DFT results

Formula, Symmetry, System, Theory, Remark, Result, experiment
Al1 B4 Ti1 V2, P6_3/mmc, -, r²SCAN, -, mass per unit volume 4.62 g/cm^3; cohesion energy 6.10 eV atom⁻¹; N(EF) 0.372 per eV per atom, -
Ca3 F2 Sn1, Cmcm, -, r²SCAN, -, formation energy relative to the convex hull 8 meV per atom; cohesion energy 4.38 eV atom⁻¹; mass per unit volume 3.35 g/cm^3; formation enthalpy with spin-orbit coupling -2.497 eV atom⁻¹, -
Cr1 Cs1 O8 P2, P-3, -, HSE06, -, theoretical band gap Eg 0.00 eV, -
Si0.56Li0.29Y0.15O1.49 glass, -, -, r²SCAN+rVV10, a learned potential made the glass; this method failed its lab check; its conductivities tend to be low, harmonic (Allen-Feldman) thermal conductivity at 100 K 0.431 W/(m K); harmonic (Allen-Feldman) thermal conductivity at 150 K 0.602 W/(m K); harmonic (Allen-Feldman) thermal conductivity at 200 K 0.721 W/(m K); harmonic (Allen-Feldman) thermal conductivity at 250 K 0.807 W/(m K); harmonic (Allen-Feldman) thermal conductivity at 400 K 0.954 W/(m K); harmonic (Allen-Feldman) thermal conductivity at 500 K 1.01 W/(m K), -
Eu2RhIr3, R-3m, -, r²SCAN, -, net spin moment 2.06 μ_B/atom, -
As1 Hf2 Ni1 P1, P6_3/mmc, -, r²SCAN, -, DOS at the Fermi level (SOC included) 0.16 per eV per atom, -
scheelite-type BaWO4, -, -, HSE06, the highest of several in any direction, longitudinal-optical (LO) phonon frequency at the Brillouin zone center 917 1/cm, -
Al1 Nb1 O6 Pb2, Fm-3m, -, r²SCAN, -, average electronic part of the relative permittivity 6.122; static refractive index n(0) averaged over directions 2.474; ne − no 0.000, -
Fe3 Hf4 Rh1, P4/mmm, -, MACE-MPA-0 (machine-learned potential), -, min. optical phonon freq. at Γ (imag. as negative) 48.52 1/cm, -
Co1 Cu1 Ge2 Zr2, P3m1, -, r²SCAN, -, mean Zr Bader volume 14.0 Å^3; mean Co Bader volume 14.9 Å^3; mean Cu Bader volume 14.7 Å^3; mean Ge Bader volume 19.3 Å^3, -
Mg1 Pb3 S4, C2/m, "biaxial ε∥ = -1%, (001) plane", AK13, -, hole effective mass (harmonic mean over directions) 0.308 m_e, -
Ir3 Sn5 Sr2, Ibam, -, r²SCAN, -, average volume per atom 23.1 Å^3/atom, -
LaGeTaO6, P312, -, r²SCAN, -, low-frequency dielectric constant 22.3, -
Cl4 Te1, C2/c, -, vdW-DF-cx, -, ΔHf -0.76 eV atom⁻¹, formation enthalpy = -77.2 kcal/mol (298 K)
Ir5 Ni1 Rh4, P4/mmm, -, r²SCAN, -, small-sphere absorption in water over the 400–700 nm range 6.7 μm²/μm³; small-sphere absorption in water over the 700–1350 nm range 1.7 μm²/μm³, -
Ta(110) on C(0001) (graphite structure), -, -, r²SCAN+rVV10, this method failed its lab check, "work of separation 1.64 J/m2; min(W_sep, 2γ_metal) 1.64 J/m2; equilibrium contact angle 115 degrees", -
O3 Sn1 Ti1, P2_1/m, -, LDA, -, theoretical band gap Eg 2.05 eV, "O3 Sn1 Ti1 (R-3): band gap = 1.82 eV (powder, diffuse reflectance)"
La15YIn4, P4/mmm, -, r²SCAN, -, net spin moment 0.00 μ_B/atom, -
Fe3 Ge1 Ta2, R-3m, -, PBEsol, -, "electron-phonon resistivity at 300 K along the direction of highest conductivity 107.56 uOhm cm; abs(mean current spin polarization), e–ph scattering only 0.00 %; phonon-limited current spin polarization P, maximized over direction 0.00 %", -
Ag6 Ca1 La2, P6/mmm, -, HSE06, -, ΔHf -0.26 eV atom⁻¹, -
C6H4BF3O2, P2_1/c, -, r²SCAN+rVV10, -, per-atom electron population of the occupied O(2p) states 4.9; DOS-weighted average of E − E_VBM over occupied O 2p states -4.19 eV; per-atom electron population of the occupied F(2p) states 5.3; DOS-weighted average of E − E_VBM over occupied F 2p states -5.56 eV, -
Rh1 Si1 Y2, Amm2, -, linear response in PBEsol, -, dimensionless e-ph coupling constant 0.49, -
wolframite-type MgMoO4, P2/c, "Co on Mg's site, in the growth that favours it most", r²SCAN with HSE06 band edges, further charges may be stable, formation energy at the VBM for charge state +3 -3.49 eV; formation energy at the VBM for charge state +2 -2.81 eV; formation energy at the VBM for charge state +1 -1.83 eV, -
O8 Tc2 V1, C2/m, -, r²SCAN+rVV10, -, formation energy relative to the convex hull 76 meV per atom; cohesion energy 5.50 eV atom⁻¹; mass per unit volume 3.90 g/cm^3, -
CaYRh, I4mm, -, r²SCAN+rVV10, -, Re(ε) at 633 nm -6.1; imaginary relative permittivity (2nk) at 633 nm 12, -
N1 Sr3 Zn1, Pm-3m, "neutral V_{Zn}, 35-atom cell, chemical potentials of the pure elements", rev-vdW-DF2, doubtful: it includes the strain energy of another functional's geometry, defect formation enthalpy ΔHf 0.68 eV, -
Au4 Cu1 Pd7, P-1, -, r²SCAN, -, average volume per atom 15.6 Å^3/atom, -
Ni3Li, Pmm2, -, r²SCAN, -, net spin moment 0.45 μ_B/atom, -
Mg3ZnO4, Pmmm, interstitial Zn, r²SCAN with HSE06 band edges, further charges may be stable, "ZPL energy for hole capture by the +1 charge state 4.01 eV; lattice relaxation energy for hole capture by the +1 charge state 1.18 eV; ⟨ħω⟩ (h⁺ capture, initial q = +1) 67 meV; lower-bound estimate of the Huang–Rhys parameter S for hole trapping in charge state +1 17.7; classical activation energy for non-radiative capture of a hole by the defect with charge +1 1.69 eV; vertical emission energy for radiative hole capture by the +1 state 2.83 eV", -
F1 Te1 Tl2, C2/m, -, r²SCAN+rVV10, -, monolayer IP 4.52 eV; 1L electron affinity 2.68 eV; vertical distance between the top and bottom atoms of a layer 3.51 Å; layer-to-layer distance in the crystal 5.70 Å; nearest atom-pair distance across the interlayer gap 3.26 Å, -
B3 Bi1 O6, Pca2_1, -, r²SCAN shifted to the HSE06 gap, -, energy at which direct absorption first reaches 1 per micrometre 5.51 eV; theoretical E_onset − Eg 0.14 eV; energy at which direct absorption first reaches 10 per micrometre 5.74 eV; coefficient of direct absorption for 589 nm light 0.00 per μm; maximum theoretical PV efficiency for a 0.5-micrometer-thick absorber (direct absorption only) 0.0 %, -
Ca1 Cu1 P1, P6_3/mmc, -, r²SCAN with spin–orbit coupling, "The undoped crystal's own electrons and holes change the coefficient by 10 μV/K or more up to 10¹⁹ per cm³ at 300 K, up to 10²⁰ at 600 K and up to 10²⁰ at 900 K, and the second set's often at heavier doping and lower temperature too. Those values hang on the overlap, and on giving electrons and holes the same relaxation time. r2SCAN can close a real gap. HSE06 gives these bands a gap of 0.40 eV", "Seebeck coefficient S (undoped, DOS scattering, 300 K) 84 uV/K; Seebeck coefficient S (undoped, DOS scattering, 600 K) 79 uV/K; Seebeck coefficient S (undoped, DOS scattering, 900 K) 74 uV/K", -